{"compound": "PtY₂Si₃", "space_group": "P6/mmm", "method": "r2SCAN", "G-modulus [GPa]": 74, "modulus of elasticity [GPa]": 184}
{"compound": "AlIn₂AsTe₃", "space_group": "Pm", "method": "HSE06", "average volume per atom [Å3/atom]": 32.4}
{"compound": "Zr2HfCN2", "space_group": "I4/mmm", "method": "PBEsol", "average volume per atom [Å3/atom]": 12.0}
{"compound": "CuCrO₅P", "space_group": "C2/c", "method": "r2SCAN", "density [g/cc]": 4.48, "decomposition energy (negative if stable) [meV/atom]": 12, "E_coh [eV/atom]": 5.14}
{"compound": "LaPd2Ge2", "space_group": "I4/mmm", "method": "PBEsol", "lowest zone-centre optic mode frequency (negative when imaginary) [cm^-1]": 49.87}
{"compound": "alpha-Sn", "system": "under 6 GPa pressure", "method": "PBEsol", "density of states within about 0.2 eV of the Fermi energy [states/eV per atom]": 0.028, "G_Hill [GPa]": 22.69, "polycrystalline Young's modulus (Hill) [GPa]": 61.37, "second-order elastic constant C11 [GPa]": 89.43, "second-order elastic constant C12 [GPa]": 59.06, "second-order elastic constant C44 [GPa]": 29.71, "experiment": "Sn (Fd-3m) at ambient pressure: C11 69 GPa (inelastic neutron scattering), C12 29.3 GPa (inelastic neutron scattering); Sn (I41/amd) at ambient pressure: shear modulus 19 GPa (single crystal); Sn (gray tin, Fd-3m) at ambient pressure: C44 36.2 GPa (300 K); Sn (β (tetragonal), I41/amd) at ambient pressure: Young's modulus 44 GPa"}
{"compound": "SnCuLi₂", "space_group": "F-43m", "method": "PBEsol", "incompressibility [GPa]": 59}
{"compound": "α-B", "space_group": "R-3m", "system": "-3% biaxial strain parallel to (0001)", "method": "PBEsol", "orientationally averaged effective hole mass (harmonic average) [m_0]": 0.245, "energy difference ΔE with respect to the unstrained lattice [meV/atom]": 27.33, "mean in-plane stress σ∥ (positive = tensile) [GPa]": -20.15, "experiment": "unstrained B (β-rhombohedral, R-3m): hole mass 1.8 m_e"}
{"compound": "TmCsS₂", "space_group": "P6₃/mmc", "method": "HSE06", "remark": "4f levels left out", "calculated smallest direct gap [eV]": 3.76}
{"compound": "zinc-blende CdTe", "space_group": "F-43m", "system": "+3% biaxial strain parallel to (001)", "method": "SCAN", "energy difference ΔE with respect to the unstrained lattice [meV/atom]": 7.378, "mean in-plane stress σ∥ (positive = tensile) [GPa]": 1.103}
{"compound": "ReCrCa₂O₆", "space_group": "R-3", "method": "r2SCAN+rVV10", "density [g/cc]": 6.18, "E_coh [eV/atom]": 5.96, "DOS at EF [per eV per atom]": 0.346}
{"compound": "Ru₂Ca₅Ge", "space_group": "I4/mcm", "method": "r2SCAN", "E_f [eV/atom]": -0.12}
{"compound": "MgLi₂H₄", "space_group": "Pbam", "method": "r2SCAN", "calculated smallest direct gap [eV]": 4.70}
{"compound": "PbIn2Zr2S4", "space_group": "P-3m1", "method": "r2SCAN+rVV10", "planar-surface αs [%]": 41, "plasmonic figure of merit −ε′/ε″ at 633 nm": 0.19, "reflectance at 633 nm [%]": 56, "visible light transmission (VLT) at 10 nm film thickness [%]": 46, "reflectance difference between polarizations at 633 nm [points]": 34}
{"compound": "Hg₂O", "space_group": "Cmcm", "method": "r2SCAN+rVV10", "magnetization M [Bohr magnetons per atom]": 0.00}
{"compound": "Al₃AsO₆", "space_group": "R-3", "method": "r2SCAN+rVV10", "static dielectric constant": 7.8}